Q: What does GGA-PBEsol give for the (001) surface plane of cobalt diselenide (CoSe₂) [Fd3̄m, No. 227] (slab thickness = 11.9 Å)?
A: The mean nearest-neighbor separation is 2.287 Å, the film thickness measured between the outermost atomic centers is 9.616 Å and the shortest interatomic distance is 2.199 Å.

Task: estimate the HSE06 + spin-orbit coupling result for p-type transport in molybdic oxide (MoO₃) [Pna2₁, No. 33].
Answer: thermoelectric power at 600 K and a carrier density of 1e+18 cm⁻³ 843 μV/K, thermoelectric power at 600 K and a carrier density of 1e+19 cm⁻³ 645 μV/K, thermoelectric power at 600 K and a carrier density of 1e+20 cm⁻³ 446 μV/K and thermoelectric power at 600 K and a carrier density of 1e+21 cm⁻³ 248 μV/K

Q: What does r²SCAN give for IrSbS [Pca2₁, No. 29]?
A: The largest electro-optic tensor element r_ij is 0.60 pm/V, the maximum n³r is 32.5 pm/V and the maximum electro-optic figure of merit n³r/ε (ε along the field) is 1.75 pm/V.

Q: What does HSE06+D3(BJ) give for Bi3SbS3Te3 [Pm]?
A: The calculated lowest direct band-gap energy E_dir is 0.828 eV.

Task: estimate the r²SCAN result for Zr₄PdPt [P4/mmm, No. 123].
Answer: lowest Γ-point phonon frequency excluding acoustic modes (imaginary reported as negative) 76.56 cm⁻¹

Q: What does r²SCAN give for TaW₂N₅ [Cmcm, No. 63]?
A: The calculated band gap is 0.00 eV.

Q: What does r²SCAN give for K₂IrCuH₆ [P3̄m1, No. 164]?
A: The SOC-corrected cohesive energy is 2.95 eV/atom.

Q: What does r2SCAN+rVV10 give for C4H10CdCl4F6N2 [C2/c]?
A: The average vibrational frequency of the nitrogen atoms is 709 cm⁻¹, the average vibrational frequency of the hydrogen atoms is 1736 cm⁻¹, the average vibrational frequency of the cadmium atoms is 104 cm⁻¹, the average vibrational frequency of the carbon atoms is 923 cm⁻¹, the average vibrational frequency of the chlorine atoms is 146 cm⁻¹ and the average vibrational frequency of the fluorine atoms is 373 cm⁻¹.

Q: What does r2SCAN with HSE06 band edges give for interstitial Cu in rutile MgF2 [P42/mnm] (remark: further charges may be stable)?
A: The free-to-bound emission linewidth at 300 K (electron capture in charge state +2) is 0.90 eV.

Q: What does r²SCAN give for SrCaMg₂Cu₄ [P4/mmm, No. 123] (-2% axial strain in the [100] direction)?
A: The length of lattice vector c is 26.70 Å, the density is 4.546 g/cm^3, the mean nearest-neighbor separation is 2.738 Å, the shortest Cu–X distance (X in the first shell) is 2.488 Å, the distance from Cu to its farthest first-shell neighbor is 2.748 Å and the mean lateral strain ε_lat is 0.810 %.

Task: estimate the r²SCAN result for LaCrAsO [P4/nmm].
Answer: compression modulus 78 GPa

Q: What does r²SCAN give for niobium digermanide (NbGe₂) [I4/mmm, No. 139] (ISPIN = 1)?
A: The density is 8.11 g/cm^3, the energy of cohesion is 4.97 eV/atom and the N(E_F) is 0.288 per eV per atom.
Experimentally, NbGe2 (CrSi2 type, P6222) has a density of 8.295 g/cm³ (X-ray density).

Task: estimate the r²SCAN result for SrYPd₁₀ [Pmmm, No. 47].
Answer: Sr-site V_zz 4.87 ×10²¹ V/m², EFG asymmetry parameter η at the Sr site 0.14, magnitude of e²qQ/h at the Sr site 35.9 MHz, highest Sr NQR frequency 5.97 MHz, Y-site V_zz 8.77 ×10²¹ V/m² and EFG asymmetry parameter η at the Y site 0.08

Task: estimate the r²SCAN result for CsCl-type YRh.
Answer: density 7.98 g/cm^3, formation energy with respect to competing phases -81 meV/atom, energy of cohesion 5.65 eV/atom and N(E_F) 0.43 per eV per atom

Task: estimate the r²SCAN result for BaCaAg₂ [Pmma, No. 51].
Answer: G 12 GPa and tensile modulus 32 GPa

Task: estimate the HSE06 with r2SCAN's spin-orbit shift result for the 2D heterostructure In2Se3-oct/SiH (remark: unreliable, as it has next to no gap).
Answer: calculated E_g(SiH) 2.907 eV and calculated E_g(In₂Se₃-oct) 1.504 eV

Q: What does r2SCANh give for Heusler Co2TiSn [Fm-3m]?
A: The E_f is -0.40 eV/atom.
As measured, Co2TiSn (Fm-3m) has a formation enthalpy of -154 kJ/mol, or -0.398 eV/atom (powder, 298 K, high-temperature direct synthesis calorimetry).

Q: What does rigid-ion Morse (force field) give for ZrSnO₄ [I4₁md, No. 109]?
A: The atomic volume is 12.4 Å^3/atom.

Q: What does r²SCAN give for La2Pt4SnGe3 [P-4m2]?
A: The Ge 4p PDOS per atom integrated over occupied states is 2.8 and the Ge 4p-band center vs. E_F (occupied states) is -3.78 eV.

Task: estimate the HSE result for Rb₂SrV₄O₁₂ [P4/nbm, No. 125].
Answer: calculated band gap 4.41 eV

Task: estimate the r²SCAN result for MgGe(SO₄)₃ [R3c, No. 161].
Answer: average net Bader charge per Mg atom 1.80 e, average net Bader charge per Ge atom 2.71 e, average net Bader charge per S atom 4.13 e and average net Bader charge per O atom -1.41 e

Task: estimate the r²SCAN result for L12 MnPt₃ [Pm3̄m, No. 221].
Answer: G 93.4 GPa, tensile modulus 247 GPa, Poisson's coefficient ν 0.32, density 17.8 g/cm^3, bulk modulus of elasticity 229 GPa and elastic anisotropy (universal index) 0.41

Task: estimate the r²SCAN result for Fe₂IrSi [Immm, No. 71].
Answer: Fe 3d PDOS per atom integrated over occupied states 6.7, Fe 3d-band center vs. E_F (occupied states) -2.79 eV, Ir 5d PDOS per atom integrated over occupied states 8.1, Ir 5d-band center vs. E_F (occupied states) -3.90 eV, Si 3p PDOS per atom integrated over occupied states 3.0 and Si 3p-band center vs. E_F (occupied states) -5.35 eV

Q: What does r2SCAN+rVV10 give for a molybdenum diselenide (0001)/tin dioxide (101) stack?
A: The work of interfacial separation is 0.476 J/m^2, the shortest distance across the interface is 2.96 Å and the dipole-induced potential shift at the interface is -0.684 eV.